Calculated properties

compound & space group & observed & functional & remark & formation energy [eV/atom] \\
\hline
Sn3GeS6Se2 & P3m1 & - & optB86b-vdW & doubtful: it includes the strain energy of another functional's geometry & -0.42 \\
hexagonal Cd$_2$MnO$_3$ & P6$_3$mc, #186 & - & SOGGA & not the ground state & -1.03 \\
monoclinic V$_6$CoIr$_5$ & C2/m, #12 & - & r²SCAN & - & -0.50 \\
monoclinic Ba$_5$RhAu & C2/c, #15 & - & r²SCAN & - & -0.30 \\
ZrSn2O6 & P-31m & - & r²SCAN & - & -2.39 \\
tetragonal Cd$_2$TeS & P$\bar{4}$m2, #115 & - & r²SCAN & - & -0.66 \\
monoclinic AcWO$_4$Cl & P2$_1$/c, #14 & - & r²SCAN & - & -2.93 \\
monoclinic C$_2$F$_4$ & P2$_1$/c, #14 & - & r2SCAN+rVV10 & - & -1.27 \\
tetragonal WMo$_2$Cr & P4mm, #99 & - & r²SCAN & - & 0.12 \\
monoclinic Ga$_2$InN$_2$Sb & Cm, #8 & - & LDA & - & -0.22 \\
orthorhombic OsB$_2$ & - & - & LDA & - & -0.22 \\
rock-salt LuS & - & formation enthalpy = -416.6 kJ/mol (powder, 298 K, Knudsen effusion mass spectrometry with Gibbs-Duhem integration) & r²SCAN & - & -2.07 \\
Na2YbNb2O7 & Imm2 & - & r²SCAN & - & -2.80 \\
perovskite KNiF$_3$ & - & - & r2SCAN+U & - & -2.67 \\
orthorhombic CaPt$_5$Si$_2$ & Immm, #71 & - & r²SCAN & - & -0.89 \\
monoclinic Ba$_2$Zn$_3$Al$_2$ & C2/m, #12 & - & r²SCAN & - & -0.16 \\
C2H5N2Cl & Cmc21 & - & r2SCAN+rVV10 & - & -0.26 \\
monoclinic Cs$_3$TlSe$_3$ & C2/m, #12 & - & r2SCAN+rVV10 & - & -1.12 \\
tetragonal HgCd$_2$BeTe$_4$ & P$\bar{4}$2m, #111 & - & r2SCAN+rVV10 & - & -0.28 \\
orthorhombic K$_3$NaC$_4$N$_4$ & Fmm2, #42 & - & vdW-DF3-opt1 & - & -0.32 \\
monoclinic Hg(AsF$_6$)Cl & C2, #5 & - & r²SCAN & - & -1.94 \\
tetragonal Ta$_3$NbCr$_2$ & P4/mmm, #123 & - & PBEsol & - & 0.01 \\
cubic Dy$_2$O$_3$ & Ia$\bar{3}$, #206 & formation enthalpy = -445.8 kcal/mol (298 K, combustion calorimetry) & optB88-vdW & - & -3.86 \\
orthorhombic Co$_2$Ir & Pnma, #62 & - & r²SCAN & - & 0.05 \\